{"formula": "NiAuBi3", "sg": "P21/m", "xc": "r²SCAN", "cell parameter a [Å]": 7.759, "unit cell dimension b [Å]": 4.070, "cell parameter along the c axis [Å]": 8.000, "crystal density [g/cm³]": 11.72, "⟨dNN⟩ [Å]": 2.740, "cell angle beta (conventional cell) [degrees]": 98.20}
{"formula": "N2 S1 Zr3", "sg": "P6₃/mmc", "case": "Br_S, 1/6 substitution", "xc": "r²SCAN", "cell parameter a [Å]": 3.292, "cell parameter along the c axis [Å]": 17.86, "average bond length at the dopant site (6 nearest neighbors) [Å]": 2.763, "relative change in mean atomic volume [%]": 1.055}
{"formula": "In2 N2 Sr1", "sg": "P6₃/mmc", "xc": "r²SCAN", "cell parameter a [Å]": 3.509, "cell parameter along the c axis [Å]": 16.48, "crystal density [g/cm³]": 6.522, "⟨dNN⟩ [Å]": 2.350, "smallest interatomic separation [Å]": 2.279}
{"formula": "spinel Ni₃S₄", "xc": "vdW-DF2", "cell parameter a [Å]": 9.785, "observed": "a = 9.48 Å"}
{"formula": "ordered Ge₀.₅Si₀.₅C", "sg": "P6̄m2", "case": "ε_[11̄00] = +1%, uniaxial", "xc": "r2SCAN+D3(BJ)", "cell parameter a [Å]": 3.168, "cell parameter along the c axis [Å]": 6.989, "crystal density [g/cm³]": 3.433, "⟨dNN⟩ [Å]": 1.821, "distance from silicon to the closest atom in its first coordination shell [Å]": 1.820, "longest Si bond length in the first coordination shell [Å]": 1.828}
{"formula": "rock salt TbN", "xc": "PBE+D3", "cell parameter a [Å]": 4.910, "observed": "a = 4.933 Å (NaCl type)"}
{"formula": "Mg1 Te2", "sg": "Pnnm", "case": "Li_Mg, 1/16 substitution", "xc": "r²SCAN", "cell parameter a [Å]": 5.815, "unit cell dimension b [Å]": 7.143, "cell parameter along the c axis [Å]": 4.389, "average bond length at the dopant site (6 nearest neighbors) [Å]": 2.942, "relative change in mean atomic volume [%]": -0.527}
{"formula": "ordered Sn₀.₅Ge₀.₅S₀.₇₅Se₁.₂₅", "case": "In_Ge (next to 2 S and 4 Se) in a sheet, 1/4 substitution", "xc": "r²SCAN", "cell parameter a [Å]": 6.434, "unit cell dimension b [Å]": 7.287, "out-of-plane distance between the outermost atoms [Å]": 3.201, "average bond length at the dopant site (6 nearest neighbors) [Å]": 2.705, "areal strain based on area per atom [%]": 0.939}
{"formula": "Nb", "sg": "Fddd", "xc": "r²SCAN", "cell parameter a [Å]": 2.739, "unit cell dimension b [Å]": 5.415, "cell parameter along the c axis [Å]": 9.886, "crystal density [g/cm³]": 8.416, "⟨dNN⟩ [Å]": 2.739, "observed": "Nb (Im-3m): density 8.57 g/cm³ (at STP)"}
{"formula": "Mg5Zn3O8", "sg": "P2/m", "xc": "r²SCAN", "cell parameter a [Å]": 5.182, "unit cell dimension b [Å]": 2.994, "cell parameter along the c axis [Å]": 9.900}
{"formula": "spinel CdFe₂O₄", "sg": "Fd3̄m", "xc": "PBE", "cell parameter a [Å]": 8.778, "observed": "a = 8.69 Å (cF56)"}
{"formula": "La6IrO12", "sg": "R-3", "xc": "r²SCAN", "cell parameter a [Å]": 10.30, "cell parameter along the c axis [Å]": 9.924, "crystal density [g/cm³]": 6.650, "⟨dNN⟩ [Å]": 2.197, "distance from lanthanum to the closest atom in its first coordination shell [Å]": 2.330, "longest La bond length in the first coordination shell [Å]": 2.746}
{"formula": "Pd4 Ti3", "sg": "R3̄", "xc": "r²SCAN", "cell parameter a [Å]": 11.82, "cell parameter along the c axis [Å]": 5.393}
{"formula": "B1 Li2 Pt3", "sg": "P4₃32", "xc": "AM05", "cell parameter a [Å]": 6.748, "observed": "a = 6.755 Å"}
{"formula": "Al1 Ga1 S3", "sg": "Cmc2₁", "xc": "HSE06+D3", "cell parameter a [Å]": 3.591, "unit cell dimension b [Å]": 18.73, "cell parameter along the c axis [Å]": 5.856, "crystal density [g/cm³]": 3.252, "⟨dNN⟩ [Å]": 2.275, "distance from aluminum to the closest atom in its first coordination shell [Å]": 2.359}
{"formula": "Ti2VGe6", "sg": "C222", "xc": "r²SCAN", "cell parameter a [Å]": 4.861, "unit cell dimension b [Å]": 8.449, "cell parameter along the c axis [Å]": 6.705, "crystal density [g/cm³]": 7.024, "⟨dNN⟩ [Å]": 2.624, "smallest interatomic separation [Å]": 2.618}